DFT results

Crystal; Symmetry; Case; Functional; Remark; Calculated band gap [eV]; lab value
Ba₄NaAgLi₂Te₄F₄; I-42m; -; r²SCAN; -; 2.98; -
C₁₀H₁₂O₈; P-1; external pressure of 3 GPa; DSH; -; 6.73; -
AgPuF₅; C2/c; -; HSE06; -; 2.88; -
Sc2RuAg2; I4/mmm; -; N12; -; 0.00; -
Rb₂NaMnO₄; P2₁/m; -; HSE06; -; 3.63; -
BaCrRuP₂; I-4m2; -; HSE06; -; 0.00; -
HfNbCAs; P-6m2; -; r²SCAN; -; 0.00; -
PtSnF6; C2/m; -; HSE06; -; 3.46; -
Sn₄AsSe₃; R-3m; -; PBEsol; -; 0.00; -
CrMnIrSi(110); F-43m; 8.2-Å-thick slab; HSE06; doubtful; 0.00; -
Sr₂Rh₂Si; C2/c; -; r²SCAN; -; 0.00; -
MoCr₄(100); I4/m; 12.9-Å-thick slab; LDA; -; 0.00; -
SrCdF₄; I4₁/a; fixed SrZnF₄ cell; vdW-DF2; -; 3.94; -
Sn₂PoSe₆; C2/m; -; r²SCAN+rVV10; -; 0.74; -
tellurium dioxide; P2₁2₁2₁; -; HSE06; -; 4.27; TeO2 (P43212): band gap 3.69 eV (powder, 295 K, diffuse reflectance)
ordered SnTe₀.₂₅Se₁.₇₅; R3m; -; HSE06; -; 0.54; -